{"compound": "L12 ScAl₃", "space_group": "No. 221", "system": "under biaxial strain of +2.4% in the (111) plane, other dimensions fixed", "method": "PBEsol", "e-ph resistivity at 300 K (I ∥ ab) [μΩ cm]": 8.430, "ρ_ph(300 K) along c [μΩ cm]": 8.184, "electron-phonon coupling constant λ": 0.245, "electronic mean free path at T = 300 K [nm]": 17.23}
{"compound": "AlB₂N₃", "space_group": "No. 119", "system": "Cd substituting for Al (Cd_Al), 1 out of 5", "method": "HSEsol", "calculated max. energy gap near E_F [eV]": 3.568, "calculated HOMO-LUMO energy gap ΔE_HL [eV]": 0.000, "total magnetic moment per cell [μ_B]": 1, "largest atomic spin magnetic moment [μ_B]": 0.132}
{"compound": "BC₈N", "space_group": "No. 7", "method": "r2SCAN+rVV10", "E_exf [meV Å⁻²]": 22.4}
{"compound": "LiCrS2", "space_group": "P-3m1", "method": "r2SCAN+rVV10", "calculated density [g cm⁻³]": 3.30, "signed distance to the hull of all other phases (positive above) [meV/atom]": -81, "cohesive energy [eV atom⁻¹]": 4.19, "experimental value": "density = 3.26 g/cm³ (ordered NiAs type, X-ray density, X-ray diffraction)"}
{"compound": "In₂GaP₃", "space_group": "No. 119", "method": "PBEsol", "Θ_D (elastic) [K]": 328.0}
{"compound": "LiTm₂PS₂", "space_group": "No. 160", "method": "HSE06", "remark": "4f levels left out", "calculated E_g [eV]": 0.79}
{"compound": "diamond cubic Sn", "system": "biaxial ε_∥ = +0.8%, (110) plane", "method": "r2SCAN", "volume [Å3/atom]": 35.8, "experimental value": "unstrained Sn (Fd-3m): volume = 34.19 Å³/atom (diffraction)"}
{"compound": "Nb₃Cu₂Ga₄", "space_group": "No. 166", "system": "spin-restricted", "method": "r2SCAN", "E_form [eV atom⁻¹]": -0.29}
{"compound": "ZnSnSe₂", "space_group": "No. 160", "method": "r2SCAN+rVV10", "remark": "without LO-TO splitting", "maximum zone-center phonon frequency (no LO-TO splitting) [cm⁻¹]": 212}
{"compound": "InPaO₄", "space_group": "No. 141", "method": "r2SCAN", "magnetization M [μ_B/atom]": 0.00}
{"compound": "LaFe₃O₆", "space_group": "No. 12", "method": "r2SCAN+U", "calculated direct gap E_g^dir [eV]": 1.91}
{"compound": "rutile SnO₂", "space_group": "No. 136", "system": "biaxial ε_∥ = -1.5%, (001) plane", "method": "r2SCAN+D3(BJ)", "calculated E_g [eV]": 1.97, "experimental value": "unstrained SnO2 (rutile, P42/mnm): band gap = 3.6 eV (single crystal)"}